Experimental results

compound & method & unit-cell volume \\
\hline
C8H2Cl5N (P21/m, 32 atoms per cell, 299 K, diffraction) & experiment & 528.2 Å³, or 16.51 Å³ per atom \\
LaNi2Si2 (BaAl4 type, I4/mmm, Z = 2) & experiment & 163.8 Å³, or 16.38 Å³ per atom \\